Pb4Hf3TiO12 (Pm)
functional: PBEsol
bulk modulus: 135 GPa

CaMnFeGe2(104) surface (P4/nmm)
functional: r²SCAN
remark: perhaps lowered by a distortion
surface energy: 1.18 J/m²

Y2CH2 (P-3m1)
functional: r²SCAN + SOC
remark: The undoped crystal's own electrons and holes change the coefficient by 10 μV/K or more up to 10²⁰ per cm³ at 300 K, up to 10²⁰ at 600 K and up to 10²⁰ at 900 K, and the second set's often at heavier doping and lower temperature too. Those values, of which some even have their sign reversed, hang on the overlap, and on giving electrons and holes the same relaxation time. r2SCAN can close a real gap. HSE06 gives these bands no gap
undoped Seebeck coefficient (300 K): -27 μV/K
undoped Seebeck coefficient (600 K): -40 μV/K
undoped Seebeck coefficient (900 K): -45 μV/K

C15 RbBi2
functional: PBE
formation energy: -0.31 eV per atom

Sn3AsSe6 (P2_1/m)
functional: r²SCAN+rVV10
states at Fermi level with spin-orbit coupling: 0.32 per eV per atom

CsRa2Cr2F11 (I4/mmm)
functional: r²SCAN+U
formation energy: -3.53 eV per atom

ScFeSi(001) surface (Pnma), a half-occupied layer of Si termination above a half-occupied layer of Fe, a half-occupied layer of Fe, a half-occupied layer of Si and Sc
functional: r²SCAN
work function: 4.03 eV

YIrBN (P4/nmm)
functional: r²SCAN
plasma frequency: 3.15 eV
rms Fermi velocity: 6.01 ×10⁵ m/s
resistivity times mean free path: 31.4 ×10⁻¹⁶ Ω m²
lowest plasma frequency: 3.04 eV
highest plasma frequency: 3.21 eV
resistivity times mean free path along best axis: 28.6 ×10⁻¹⁶ Ω m²

FeSnOS (P4/nmm)
functional: r²SCAN
quadrupole coupling size (O): 2.29 MHz
highest NQR line (O): 0.687 MHz

MgIn2Sn2 (P4/mbm)
functional: r²SCAN
width of hyperbolic range: 0.00 eV
mean interband ε2 from 800 to 2500 nm: 72

Ti2Ge (I4/mcm)
functional: PBEsol
density of states within about 0.2 eV of the Fermi level: 0.525 states/eV per atom

B2 PrHg
functional: r²SCAN
strongest Raman line efficiency: 0 ×10⁻⁹ per cm per sr
total Raman efficiency: 0 ×10⁻⁹ per cm per sr

GaSe (C2/m)
functional: r²SCAN+rVV10
hole mass (at 5° from a): 0.35 m_e
hole mass (along b): 1.6 m_e
hole mass (at 5° from the normal to the ab plane): 4.8 m_e
experiment: GaSe (epsilon (AB stacking), P-6m2): hole mass 1.1 m_e (in the basal plane, 85 K, ARPES)

TiTa6Rh (Amm2)
functional: r²SCAN
field gradient Vzz (Ti): 0.44 ×10²¹ V/m²
field gradient's asymmetry (Ti): 0.88
quadrupole coupling size (Ti): 2.62 MHz
highest NQR line (Ti): 0.515 MHz
field gradient Vzz (Rh): 10.2 ×10²¹ V/m²
field gradient's asymmetry (Rh): 0.23

Mn2Fe3Al4(10-10) surface (P-3m1), 3.5 Å thick layer
functional: r²SCAN
magnetic moment: 1.73 μB per atom

Sr2CaPd4Ge3 (P-4m2)
functional: r²SCAN
bulk modulus: 77 GPa

LaNi9Si4 (I4/mcm)
functional: r²SCAN
interband ε2 (0.5 eV): 118
interband ε2 (0.75 eV): 69
interband ε2 (1 eV): 33
interband ε2 (1.25 eV): 20
interband ε2 (1.5 eV): 14
interband ε2 (2 eV): 14

V5Se4 (C2/m), at 600 K
functional: r²SCAN
median speed (heat carriers along the worst direction): 1.6 km/s
median lifetime (heat carriers along the worst direction): 8.1 ps

CsK3O2 (Pn-3m)
functional: r²SCAN + SOC
valence split off energy: 0.12 eV
valence spin splitting: 0.00 meV
valence spin splitting coefficient α: 0.00 eV Å
conduction spin splitting: 0.00 meV
conduction spin splitting coefficient α: 0.00 eV Å

zinc-blende InP (F-43m), interstitial Mn
functional: r²SCAN+rVV10 with HSE06 band edges
remark: further charges may be stable
unpaired electrons (charge +2): 5
unpaired electrons (charge +1): 4

I4_1/amd dimolybdenum nitride (001) contact on Cmcm tin selenide (010)
functional: r²SCAN+rVV10 with HSE06 band edges
remark: this method failed a lab check: a barrier's change between two metals on one substrate
electron barrier: -0.28 eV
hole barrier: 0.77 eV

LiPaAsN (P4/nmm)
functional: r²SCAN
electrons per atom (filled shells, Pa 6d): 2.1
band centre from the valence band top (filled shells, Pa 6d): -4.20 eV
electrons per atom (filled shells, Pa 5f): 1.6
band centre from the valence band top (filled shells, Pa 5f): -2.45 eV
electrons per atom (filled shells, As 4s): 1.5
band centre from the valence band top (filled shells, As 4s): -10.30 eV

Ca3ZnAl (Cmcm)
functional: r²SCAN
width of hyperbolic range: 0.00 eV
mean interband ε2 from 800 to 2500 nm: 28

Ba(OH)Br(100) surface (Pnma), H termination above Ba
functional: r²SCAN
filled surface states above valence top: 0.13 eV
tensile surface stress averaged over directions: 0.0 N/m

LaMg14Al (Amm2)
functional: r²SCAN
colour CIELAB (L*): 93
colour CIELAB (a*): 0.00
colour CIELAB (b*): -1
colour CIELAB (C*): 1

ZrNi2Ge2 (I4/mmm)
functional: r²SCAN
elastic constant (C11): 228 GPa
elastic constant (C12): 112 GPa
elastic constant (C13): 136 GPa
elastic constant (C33): 246 GPa
elastic constant (C44): 71.2 GPa
elastic constant (C66): 68.3 GPa

C13H9NOS (P2_1)
functional: r²SCAN+rVV10
electrons per atom (filled shells, N 2p): 3.6
band centre from the valence band top (filled shells, N 2p): -3.63 eV
electrons per atom (filled shells, S 3p): 3.8
band centre from the valence band top (filled shells, S 3p): -3.39 eV

NaCa4F10 (C2/m)
functional: r²SCAN
electron density of states mass: 13 m_e
effective density of conduction states at 300 K: 1.1e+21 per cm³
hole mass: 2.6 m_e
hole density of states mass: 2.8 m_e
effective density of valence states at 300 K: 1.2e+20 per cm³
distance to the next valence band of its spin: 0.05 eV

AgAuSe4 (P2/c), 300 K
functional: r²SCAN
median free path (heat carriers): 36 nm
median speed (heat carriers): 1.5 km/s
median lifetime (heat carriers): 22 ps

Ba4ScRu3O12 (R-3m)
functional: r²SCAN
gap slope with pressure: -2.2 meV/GPa
computed gap slope with log volume: 0.27 eV
computed least direct gap slope with log volume: 0.27 eV
log moment slope with log volume: 0.76
hydrostatic bulk modulus: 124 GPa

a-Ba2Ga2O5 gate dielectric on 4H-SiC
functional: r²SCAN with hybrid band edges
remark: a learned potential made the glass; this method failed a lab check: barrier for electrons
electron barrier: 0.011 eV

C12H28N6NiS2 (P-1)
functional: r²SCAN+rVV10
electrons per atom (filled shells, N 2p): 3.7
band centre from the valence band top (filled shells, N 2p): -5.01 eV
electrons per atom (filled shells, H 1s): 0.7
band centre from the valence band top (filled shells, H 1s): -5.94 eV
electrons per atom (filled shells, Ni 3d): 8.3
band centre from the valence band top (filled shells, Ni 3d): -1.79 eV